Computed values

Crystal & Space group & Case & experiment & Functional & Remark & Result \\
\hline
KNiBr3 & P63/mmc & - & - & r²SCAN+U+rVV10 & - & energy above hull 19 meV/atom; density 4.06 g/cm³ \\
ordered Mg0.75Zn0.25S & Pmn2_1, no. 31 & - & - & r²SCANh & - & volume 21.9 Å³/atom \\
Hf3Zr3PdSb2 & P31m, no. 157 & neutral Zr vacancy defect, 27-atom cell & - & r²SCAN+SOC & - & density of states within about 0.4 eV of the Fermi level 0.754 states/eV per atom \\
NICl & P2_1/c, no. 14 & - & - & r²SCAN+rVV10 & - & energy above hull 37 meV/atom; cohesive energy 2.67 eV/atom; density 3.08 g/cm³; formation energy with spin-orbit coupling -0.154 eV/atom \\
TaGe2 & P6222 & - & - & DFT (r2SCAN) & - & formation energy -0.20 eV/atom \\
Sc5PtAu4(110) slab & P4/mmm, no. 123 & 4.7 Å film & - & hybrid DFT (HSE06) & doubtful & density of states within about 0.2 eV of the Fermi level 0.698 states/eV per atom \\
ZrTaCo4 & F-43m & - & - & PBEsol+DMFT & - & largest lasting moment of a d shell in the paramagnet 0.269 μB; largest instantaneous moment of a d shell 1.499 μB \\
TaRhPd6 & I4/mmm & - & - & DFT (r2SCAN) & - & volume 14.9 Å³/atom \\
Ba2Ta5O9 & P4/mmm, no. 123 & - & - & DFT (r2SCAN) & - & interband ε2 (3 eV) 5.0; interband ε2 (5 eV) 2.8 \\
AgInSeS & Cc, no. 9 & antisite Ag on the In sublattice, in the growth that favours it most & - & r²SCAN+rVV10 with HSE06 band edges & further charges may be stable & formation energy with Fermi level at valence band top (charge -1) 1.84 eV; formation energy with Fermi level at valence band top (charge -2) 2.92 eV \\
CaMgGa2 & P4/mmm, no. 123 & - & - & DFT (r2SCAN) & - & states at the Fermi level per eV per atom of its element (Ca 3d) 0.21; states at the Fermi level per eV per atom of its element (Ga 4s) 0.052; states at the Fermi level per eV per atom of its element (Ga 4p) 0.34 \\
Heusler MnCo2Si & - & - & volume 11.09 Å³/atom (diffraction) & MACE-MPA-0 (machine-learned potential) & - & volume 11.0 Å³/atom \\